First-principles data

orthorhombic Y6CoZn5 (No. 71) by DFT-r2SCAN → E_above_hull 1 meV/atom, atomization energy per atom 3.41 eV per atom, total DOS at the Fermi energy 0.70 per eV per atom, Sommerfeld constant without mass enhancement 19.8 mJ/(mol K²), density 5.75 g/cm³
tetragonal niobium monoarsenide (NbAs) (No. 109) by PBEsol+DMFT → electronic specific heat coefficient 0.296 mJ/(mol K²); vs experimental value: Sommerfeld coefficient 0.09 mJ/(mol K²) (below 7 K, by thermal relaxation calorimetry, on three single crystals together)
monoclinic CaLaMn2O6 (No. 11) by r2SCAN+U → E_above_hull 0.0 meV/atom, total DOS at the Fermi energy 0.13 per eV per atom, Sommerfeld constant without mass enhancement 3.1 mJ/(mol K²), density 5.67 g/cm³; vs experimental value: La0.5Ca0.5MnO3 (alloy, orthorhombic perovskite, Pnma): density 5.69 g/cm³ (powder XRD Rietveld)
glassy Sb0.37Se0.33Ge0.3 by r2SCAN+rVV10 (remark: a learned potential made the glass) → vibrational contribution to the entropy at room temperature 5.11 k_B per atom, zero-point energy 24.0 meV/atom
BaSr3Mg8 (P3m1) by DFT-r2SCAN → E_above_hull 4 meV/atom, atomization energy per atom 1.86 eV per atom, total DOS at the Fermi energy 0.73 per eV per atom, Sommerfeld constant without mass enhancement 20.8 mJ/(mol K²), density 2.57 g/cm³
glassy B0.7P0.3O1.8 by r2SCAN+rVV10 (remark: a learned potential made the glass) → vibrational contribution to the entropy at room temperature 1.52 k_B per atom, zero-point energy 122 meV/atom
monoclinic Cr3O(PO4)3 (No. 11) by r2SCAN+U → E_above_hull 72 meV/atom, total DOS at the Fermi energy 0.22 per eV per atom, Sommerfeld constant without mass enhancement 9.9 mJ/(mol K²), density 3.28 g/cm³
CuC2N3 (Cmcm) by r2SCAN+rVV10, harmonic → edge wavenumber ratio ν_high/ν_low for the first gap in the r2SCAN lattice vibration spectrum (1 in the absence of a gap) 1.21, r2SCAN ZPE 114.0 meV/atom, vibrational contribution to the entropy at 298 K using the r²SCAN functional 129.6 J/(mol K)
orthorhombic Pd3Cu3Sn2 (No. 47) by PBEsol+DMFT → electronic specific heat coefficient 7.592 mJ/(mol K²)
monoclinic Al2Sn2O5 (No. 13) by PET-MAD, harmonic, at constant volume, on a structure that the potential relaxed and DFT didn't → constant-volume heat capacity CV at 298 K (MLIP, harmonic approximation) 165.6 J/(mol K)
Mg5Ga4Al4 (I4/m) by DFT-r2SCAN → E_above_hull 28 meV/atom, atomization energy per atom 2.73 eV per atom, total DOS at the Fermi energy 0.35 per eV per atom, Sommerfeld constant without mass enhancement 10.7 mJ/(mol K²), density 3.47 g/cm³
BaTi6O13 (P-1) by DFT-r2SCAN → 50 K vibrational entropy 20 J/(mol K), 100 K vibrational entropy 78 J/(mol K), 200 K vibrational entropy 222 J/(mol K), 298 K vibrational entropy 354 J/(mol K), 600 K vibrational entropy 650 J/(mol K), 1000 K vibrational entropy 892 J/(mol K)
Ba2Ca2BiPO (I4mm) by r2SCAN+rVV10 → 50 K vibrational entropy 38.5 J/(mol K), 100 K vibrational entropy 101.5 J/(mol K), 200 K vibrational entropy 196.7 J/(mol K), 298 K vibrational entropy 260.4 J/(mol K), 600 K vibrational entropy 378.7 J/(mol K), 1000 K vibrational entropy 466.9 J/(mol K)
B2 iron monosilicide (FeSi), biaxially strained by -2% in the (111) plane by PBEsol+DMFT → electronic specific heat coefficient 1.888 mJ/(mol K²); vs experimental value: FeSi (cubic, P213): Sommerfeld coefficient 5.1 mJ/(mol K²) (linear term below 0.1 K, from defect-induced carriers)
SmRu2Si2 (I4/mmm) by DFT-r2SCAN → E_above_hull 0.0 meV/atom, total DOS at the Fermi energy 0.42 per eV per atom, Sommerfeld constant without mass enhancement 4.95 mJ/(mol K²), density 8.01 g/cm³
L12 AuNi3 by PBEsol+DMFT → electronic specific heat coefficient 79.64 mJ/(mol K²)
orthorhombic NiRu3Ga4 (No. 47) by DFT-r2SCAN → E_above_hull 3 meV/atom, atomization energy per atom 4.75 eV per atom, total DOS at the Fermi energy 0.34 per eV per atom, Sommerfeld constant without mass enhancement 6.48 mJ/(mol K²), density 10.12 g/cm³
Tl2Ru2O7 (Fd-3m) by r2SCAN, harmonic, at constant volume → harmonic vibrational heat capacity at 298 K calculated with r2SCAN 222 J/(mol K)
orthorhombic Nb3Mn2Al3 (No. 71) by DFT-r2SCAN → E_above_hull 66 meV/atom, atomization energy per atom 4.82 eV per atom, total DOS at the Fermi energy 0.51 per eV per atom, Sommerfeld constant without mass enhancement 9.60 mJ/(mol K²), density 6.13 g/cm³
tetragonal KCrCl2F (No. 123) by r2SCAN+U → E_above_hull 6 meV/atom, total DOS at the Fermi energy 0.04 per eV per atom, Sommerfeld constant without mass enhancement 0.50 mJ/(mol K²), density 2.87 g/cm³
rhombohedral ScInTe3 (No. 160), temperature: 300 by self-consistent phonons (a learned potential corrected by r2SCAN+rVV10, on DFT's structure as the potential relaxed it when warm) → vibrational free energy F_vib at room temperature (SCPH, r²SCAN-corrected ML potential) -52.5 meV/atom, vibrational entropy at 300 K by SCPH in a potential corrected to r2SCAN 213.5 J/(mol K), temperature above which the structure is dynamically stable by SCPH with a machine-learning potential corrected to r2SCAN 0.0 K, lattice anharmonicity σ at room temperature (SCPH with an r²SCAN-corrected force field, zero-point effects omitted) 0.24
cubic SrRh3C (No. 221) by DFT-r2SCAN → E_above_hull 59 meV/atom, atomization energy per atom 5.25 eV per atom, total DOS at the Fermi energy 0.63 per eV per atom, Sommerfeld constant without mass enhancement 7.40 mJ/(mol K²), density 9.09 g/cm³
monoclinic Mn4CrTe8 (No. 12) by r2SCAN+rVV10 → E_above_hull 10 meV/atom, atomization energy per atom 3.34 eV per atom, total DOS at the Fermi energy 0.34 per eV per atom, Sommerfeld constant without mass enhancement 10.5 mJ/(mol K²), density 6.44 g/cm³, formation energy per atom including spin-orbit coupling -0.446 eV per atom
orthorhombic Ti2CrCoPt2Al2 (No. 47), +1.5% [100] uniaxial strain by PBEsol+DMFT → electronic specific heat coefficient 13.568 mJ/(mol K²)